Simulation summary

When SrNb(BO₃)₂ (P1̄) is calculated with r²SCAN, the elastic modulus c24 is 10.0 GPa, the elastic modulus c25 is -11.1 GPa, the elastic modulus c26 is 11.6 GPa, the elastic modulus c34 is -1.3 GPa, the elastic modulus c35 is -1.4 GPa and the elastic modulus c36 is -2.9 GPa.

We ran r2SCAN+U on a (1 1 0)-oriented NiTi₂O₅ surface (Cmcm) and found that its surface IP is 6.81 eV.

When Y₃ZnIn₂ (P4/mmm) is calculated with r²SCAN, the In 5p PDOS per atom integrated over occupied states is 2.3 and the indium 5p band centre (filled states only, Fermi level at zero) is -2.11 eV.

We ran r2SCAN with HSE06 band edges on a Pm-for-Ag substitution (Pm(Ag)) in AgZn₃GaS₅ (P1) (Wyckoff site 1a, x = 0, y = 0, z = 0) (remark: further charges may be stable; 4f levels left out) and found that its E(2+/1+) - E_VBM is 2.23 eV, its E_CBM - E(2+/1+) is 0.62 eV, its E(1+/0) - E_VBM is 2.33 eV and its E_CBM - E(1+/0) is 0.53 eV.

We ran PBEsol on CeOF (P6₃/mmc) and found that its density ρ is 7.448 g/cm^3, its average nearest-neighbour interatomic distance is 2.409 Å, its a is 3.923 Å, its lattice constant c is 5.860 Å and its mean distance between the oxygen site and the 12 closest atoms is 2.697 Å.

In the lab, CuGaTe2 (I-42d) shows a bulk modulus of 51.5 GPa (from speeds of sound). When chalcopyrite CuGaTe2 (I-42d) is calculated with r²SCAN, the bulk modulus B is 55 GPa.

We ran r²SCAN on Cu₃Zn(OH)₆Cl₂ (R3̄m) and found that its r.m.s. amplitude of thermal vibration of Cu along the c-axis at T = 298 K is 0.105 Å, its Cu RMS displacement ⊥ c at 298 K is 0.092 Å, its r.m.s. amplitude of thermal vibration of Zn along the c-axis at T = 298 K is 0.083 Å, its Zn RMS displacement ⊥ c at 298 K is 0.110 Å, its r.m.s. amplitude of thermal vibration of O along the c-axis at T = 298 K is 0.107 Å and its O RMS displacement ⊥ c at 298 K is 0.095 Å.

We ran r²SCAN on Zn₄B₆O₁₃ (I4̄3m) and found that its electric field gradient Vzz at Zn is -4.43 ×10²¹ V/m², its Zn quadrupolar asymmetry parameter ηQ is 0.00, its Zn quadrupolar coupling magnitude is 13.1 MHz, its highest zero-field quadrupole resonance frequency of the Zn nuclei is 3.92 MHz, its electric field gradient Vzz at B is -0.148 ×10²¹ V/m² and its B quadrupolar asymmetry parameter ηQ is 0.00.